Pm-3m SrMnO3 (110) deposited on F-43m AlSb (110); r2SCAN+rVV10; work of separation (WoS) 2.10 J/m2; minimum interfacial distance 1.72 Å; interfacial dipole energy 0.67 eV
monoclinic YRhAl11 (C2/m, No. 12); DFT-r2SCAN; interband contribution to ε2 at 0.5 eV 159; interband contribution to ε2 at 0.75 eV 105; interband contribution to ε2 at 1 eV 68; interband contribution to ε2 at 1.25 eV 56; interband contribution to ε2 at 1.5 eV 44; interband contribution to ε2 at 2 eV 28
orthorhombic K2InTe2 (Cmc21, No. 36); r2SCAN+rVV10; bare Drude plasma energy 2.73 eV; smallest eigenvalue of the unscreened plasma frequency tensor 0.20 eV; energy of the lowest plasmon mode 10.79 eV; threshold photon energy ħω_ib for interband absorption 1.60 eV; solar energy absorption of an opaque layer 69 %; daylight transmission at 10 nm thickness 74 %
glassy 44.9Ta2O5–55.1GeO2 (mol%); DFT-r2SCAN (remark: a learned potential made the glass); DC dielectric constant 13.2
rhombohedral Ga2Hf5N3 (R-3m, No. 166); DFT-r2SCAN; plasma energy 3.36 eV; RMS Fermi velocity 4.62 ×10⁵ m/s; ρλ 20.9 ×10⁻¹⁶ Ω m²; lowest free-carrier plasma energy 2.99 eV; maximum plasma frequency 3.53 eV; ρ × λ (best axis) 18.9 ×10⁻¹⁶ Ω m²
MgTe2O5 (C2/c); DFT-PBEsol; atomic volume 14.0 Å^3/atom; vs expt.: MgTe2O5 (Pbcn): volume 14.44 Å³/atom (295 K, diffraction)
orthorhombic ZrMnSi2 (Immm, No. 71); DFT-r2SCAN; worst-axis resistivity scaling figure of merit ρ0 × λ 43.5 ×10⁻¹⁶ Ω m²
orthorhombic perovskite CaZrO3, missing Ca atom (v_Ca); r2SCAN with HSE06 band edges (remark: further charges may be stable); ZPL of the conduction-band-to-defect transition (initial charge state +2) 4.19 eV; E_rel (e⁻ capture at q = +2) 3.69 eV
orthorhombic C19H20O (Cmc21, No. 36); DFT-HSE06; calculated direct gap Eg^dir 4.38 eV; calculated Eg^SOC 4.38 eV
monoclinic Sr4AsSbBr2 (P2/m, No. 10); B1WC; atomic volume 33.9 Å^3/atom
triclinic C22H13IO2 (P-1, No. 2); r2SCAN+rVV10; Vzz at the I nucleus 111 ×10²¹ V/m²; EFG asymmetry parameter η at the I site 0.10; magnitude of CQ(I) 1846 MHz; highest NQR transition frequency for I 553 MHz
orthorhombic HfZr3C2N2 (Cmmm, No. 65); PET-OMAD-S (machine-learned potential); lowest q = 0 optical phonon frequency ν_opt (minus sign if imaginary) 131.2 1/cm